DFT results

Formula	Space group	Method	Result	expt.
Mg2RuSn	P63/mmc	DFT-r2SCAN	shear modulus 38.8 GPa; Young's modulus 102 GPa; Poisson ratio 0.31; density 5.77 g/cm³; hydrostatic bulk modulus 86.4 GPa; universal anisotropy index 0.47	-
ThB2O5	C2/c	DFT-r2SCAN	shear modulus 38 GPa; Young's modulus 97 GPa	-
LaPdZn	P63/mmc	DFT-r2SCAN	shear modulus 11.4 GPa; Young's modulus 32.5 GPa; Poisson ratio 0.43; density 7.64 g/cm³; hydrostatic bulk modulus 71.5 GPa; universal anisotropy index 3.9	-
BaVF6	P-1	r²SCAN+U	shear modulus 19.6 GPa; Young's modulus 50.7 GPa; Poisson ratio 0.29; density 4.52 g/cm³; hydrostatic bulk modulus 39.9 GPa; universal anisotropy index 2.3	-
CsTl(BH4)2	R-3m	DFT-r2SCAN	shear modulus 6.7 GPa; Young's modulus 17.4 GPa; Poisson ratio 0.30; density 3.48 g/cm³; hydrostatic bulk modulus 14.7 GPa; universal anisotropy index 2.5	-
AgTa4S8	Pm	r²SCAN+rVV10	shear modulus 33.9 GPa; Young's modulus 86.2 GPa; Poisson ratio 0.27; density 7.11 g/cm³; hydrostatic bulk modulus 53.3 GPa; universal anisotropy index 5.1	-
Ni2IrPdSi2	P4mm	DFT-r2SCAN	shear modulus 78.0 GPa; Young's modulus 211 GPa; Poisson ratio 0.35; density 10.6 g/cm³; hydrostatic bulk modulus 234 GPa; universal anisotropy index 1.2	-
Ti4RuOs3	P4/mmm	DFT-r2SCAN	shear modulus 139 GPa; Young's modulus 353 GPa	-
Mg3Zn7Ga2	R-3m	DFT-r2SCAN	shear modulus 16.6 GPa; Young's modulus 46.2 GPa; Poisson ratio 0.39; density 5.62 g/cm³; hydrostatic bulk modulus 70.4 GPa; universal anisotropy index 1.6	-
Yb5Fe4Al17Si6	P4/mmm	DFT-r2SCAN	shear modulus 69.2 GPa; Young's modulus 166 GPa; Poisson ratio 0.20; density 5.49 g/cm³; hydrostatic bulk modulus 91.0 GPa; universal anisotropy index 0.18	-
Ca5InSi2	I4/mcm	DFT-r2SCAN	shear modulus 26.2 GPa; Young's modulus 64.0 GPa; Poisson ratio 0.22; density 2.66 g/cm³; hydrostatic bulk modulus 37.7 GPa; universal anisotropy index 0.33	-
NiPd2Sb4	C2/m	DFT-r2SCAN	shear modulus 38.3 GPa; Young's modulus 101 GPa; Poisson ratio 0.32; density 8.61 g/cm³; hydrostatic bulk modulus 93.4 GPa; universal anisotropy index 0.77	-
calcium diazide	Fddd	DFT-r2SCAN	shear modulus 26 GPa; Young's modulus 67 GPa	-
La2Pd6Zn	P-3m1	DFT-r2SCAN	shear modulus 33.5 GPa; Young's modulus 91.5 GPa; Poisson ratio 0.37; density 9.57 g/cm³; hydrostatic bulk modulus 114 GPa; universal anisotropy index 1.0	-
Co8TeO10	I-4m2	r²SCAN+U+rVV10	shear modulus 19 GPa; Young's modulus 53 GPa	-
BiPoBr	P3m1	r²SCAN+rVV10	shear modulus 13.5 GPa; Young's modulus 34.4 GPa; Poisson ratio 0.27; density 7.72 g/cm³; hydrostatic bulk modulus 24.3 GPa; universal anisotropy index 1.4	-
C7H7N2NdO8	P-1	r²SCAN+rVV10	shear modulus 13.8 GPa; Young's modulus 36.1 GPa; Poisson ratio 0.31; density 2.61 g/cm³; hydrostatic bulk modulus 26.7 GPa; universal anisotropy index 2.8	-
Bi2MgMnO6	R3	r²SCAN+U	shear modulus 61 GPa; Young's modulus 155 GPa	-
BaSr3O4	Cmmm	DFT-r2SCAN	shear modulus 52.0 GPa; Young's modulus 130 GPa; Poisson ratio 0.25; density 5.29 g/cm³; hydrostatic bulk modulus 88.0 GPa; universal anisotropy index 0.05	-
hexagonal Ga2S3	P61	DFT-r2SCAN	shear modulus 26.7 GPa; Young's modulus 64.7 GPa; Poisson ratio 0.21; density 3.56 g/cm³; hydrostatic bulk modulus 36.4 GPa; universal anisotropy index 0.31	Ga2S3 (Cc): bulk modulus = 47 GPa (powder, high-pressure X-ray diffraction); Ga2S3 (β): density = 3.63 g/cm³ (300 K)
YGaTeO6	P-31c	DFT-r2SCAN	shear modulus 78 GPa; Young's modulus 202 GPa	-
Mn2TeSe2	Immm	DFT-r2SCAN	shear modulus 20.8 GPa; Young's modulus 53.7 GPa; Poisson ratio 0.29; density 5.56 g/cm³; hydrostatic bulk modulus 40.1 GPa; universal anisotropy index 1.6	-
TiPd5Zn4	P4/mmm	DFT-r2SCAN	shear modulus 59.4 GPa; Young's modulus 159 GPa; Poisson ratio 0.34; density 9.82 g/cm³; hydrostatic bulk modulus 162 GPa; universal anisotropy index 1.2	-
VRh6Sn	P4/mmm	DFT-r2SCAN	shear modulus 122 GPa; Young's modulus 313 GPa; Poisson ratio 0.29; density 11.5 g/cm³; hydrostatic bulk modulus 246 GPa; universal anisotropy index 0.35	-
TaV5C6	C2/m	DFT-r2SCAN	shear modulus 222 GPa; Young's modulus 536 GPa; Poisson ratio 0.21; density 7.52 g/cm³; hydrostatic bulk modulus 304 GPa; universal anisotropy index 0.04	-
Bi2O3	Iba2	r²SCAN+rVV10	shear modulus 28 GPa; Young's modulus 67 GPa	Bi2O3 (β (tetragonal)): Young's modulus = 90 GPa (490 nm film on fused quartz, (021) oriented, nanoindentation)
MnSn3Te4	Cmmm	r²SCAN+rVV10	shear modulus 28.2 GPa; Young's modulus 71.0 GPa; Poisson ratio 0.26; density 6.41 g/cm³; hydrostatic bulk modulus 49.0 GPa; universal anisotropy index 1.9	-
Fe6SiB	P21/m	DFT-r2SCAN	shear modulus 70 GPa; Young's modulus 186 GPa	-
MnO(PO4)	C2/c	r²SCAN+U	shear modulus 55.7 GPa; Young's modulus 138 GPa; Poisson ratio 0.24; density 3.58 g/cm³; hydrostatic bulk modulus 70.4 GPa; universal anisotropy index 3.3	-
HfZr2PdCu2Al3	Amm2	DFT-r2SCAN	shear modulus 77.6 GPa; Young's modulus 197 GPa; Poisson ratio 0.27; density 7.44 g/cm³; hydrostatic bulk modulus 140 GPa; universal anisotropy index 0.38	-
Ca3MnN3	P63/m	DFT-r2SCAN	shear modulus 49.9 GPa; Young's modulus 126 GPa; Poisson ratio 0.26; density 3.25 g/cm³; hydrostatic bulk modulus 87.4 GPa; universal anisotropy index 0.21	-
double perovskite LiSr2ReO6	I4/m	DFT-r2SCAN	shear modulus 40.4 GPa; Young's modulus 107 GPa; Poisson ratio 0.32; density 6.33 g/cm³; hydrostatic bulk modulus 98.7 GPa; universal anisotropy index 0.47	-